At the r²SCAN+rVV10 level, CsLiZnTe₂(103) in I4̄m2, No. 119 (remark: may be polar) shows a surface energy γ of 0.35 J m-2.
In the lab, PNO (alloy, I-42d) shows a formation enthalpy of -1.284 eV/atom (298 K, high-temperature solution calorimetry in sodium molybdate melt). According to HSE06, PNO in P3₂, No. 145 (remark: doubtful: it includes the strain energy of another functional's geometry) has a ΔHf of -1.27 eV atom⁻¹.
According to r²SCAN with HSE06 band edges, the point defect Si_Ga in chalcopyrite Ga₀.₅Al₀.₅P (in the growth that favours it most) has a formation energy E_f of the defect with charge +1 for a Fermi level at the top of the valence band of -1.10 eV, a formation energy E_f of the defect with charge 0 for a Fermi level at the top of the valence band of 1.14 eV and a formation energy E_f of the defect with charge -1 for a Fermi level at the top of the valence band of 3.73 eV.
At the r²SCAN level, SrPdZn6 in P4/mmm shows a bare Drude plasma energy of 6.20 eV, a minimum Drude plasma frequency over polarization directions of 5.73 eV, an energy of the lowest plasmon mode of 11.17 eV, a −ε1/ε2 at 633 nm of 1.7, an absorptance averaged over the solar spectrum in the opaque limit of 22 % and a VLT (10 nm film) of 31 %.
According to r²SCAN, VSiAs in P4/nmm has a Re εr at 633 nm wavelength of 22 and an imaginary part of the dielectric constant at a wavelength of 633 nm of 22.
According to r²SCANh, Zn₁₂W₁₁SeO₄₈ in C2, No. 5 has a magnetic moment of 0.00 Bohr magnetons per atom.
According to r²SCAN, the (101) surface of ScPdSi in Pnma has a surface energy γ of 1.45 J m-2.
At the r²SCAN level, Pd7BiSb2 in I4/mmm shows a Re εr at 633 nm wavelength of -5.4 and an imaginary part of the dielectric constant at a wavelength of 633 nm of 15.
According to r²SCAN with HSE06 band edges, a film of NiSi on Si (110), with Cl segregation (remark: this method failed its lab check) has a Schottky barrier height for electrons of 0.33 eV and a Schottky barrier height for holes of 0.79 eV.
According to r²SCAN, the point defect Ta_V (site 3 of 4) in V₂Nb₂C₃Si in P3m1, No. 156 (25% Ta) has a density of electronic states g(E) within roughly 0.4 eV on either side of the Fermi level of 0.474 states/eV per atom.
According to r²SCAN, La₈PdPt₅ in I4̄, No. 82 has a per-atom electron population of the occupied Pt(5d) states of 8.9 and a centroid of the occupied Pt 5d PDOS (EF = 0) of -3.65 eV.
According to r²SCAN, Mo5N6 in P63/mcm has an imaginary dielectric function ε2 (interband only) at 0.5 eV of 24, an imaginary dielectric function ε2 (interband only) at 0.75 eV of 14, an imaginary dielectric function ε2 (interband only) at 1 eV of 16, an imaginary dielectric function ε2 (interband only) at 1.25 eV of 21, an imaginary dielectric function ε2 (interband only) at 1.5 eV of 23 and an imaginary dielectric function ε2 (interband only) at 2 eV of 22.